First-principles data

AgInGeTe4 in I-4, missing Ge atom, in the growth that favours it most by r²SCAN+rVV10 with HSE06 band edges (remark: further charges may be stable) -> formation energy with Fermi level at valence band top (charge +2) 1.02 eV, formation energy with Fermi level at valence band top (charge +1) 1.93 eV, formation energy with Fermi level at valence band top (charge 0) 1.87 eV, formation energy with Fermi level at valence band top (charge -1) 2.62 eV, formation energy with Fermi level at valence band top (charge -2) 3.42 eV, formation energy with Fermi level at valence band top (charge -3) 4.68 eV
ScGaAl2N4 in P3m1, +0.5% uniaxial strain along [0001] by r2SCAN meta-GGA -> energy relative to the unstrained cell 0.241 meV/atom, uniaxial stress, positive in tension 1.339 GPa
LaIn3 in Pm-3m by vdW-DF2 -> lattice constant a 4.979 Å [experiment: a = 4.732 Å]
HfTaO3N in Cm by r2SCAN meta-GGA -> volume 12.3 Å³ per atom